Simulation summary

| formula | symmetry | functional | E above hull [meV/atom] | atomization energy per atom [eV atom⁻¹] | N(EF) [per eV per atom] | bare electronic specific heat coefficient γ [mJ/(mol K²)] | ρ [g/cm³] | experiment |
|---|---|---|---|---|---|---|---|---|
| tetragonal LaCuGa3 | I-4m2, no. 119 | DFT-r2SCAN | 20 | 3.86 | 0.27 | 3.15 | 7.18 | LaCuGa3 (I4mm): Sommerfeld coefficient = 4.2 mJ/(mol K²) (from 2 to 7 K, from the heat capacity, on a polycrystal) |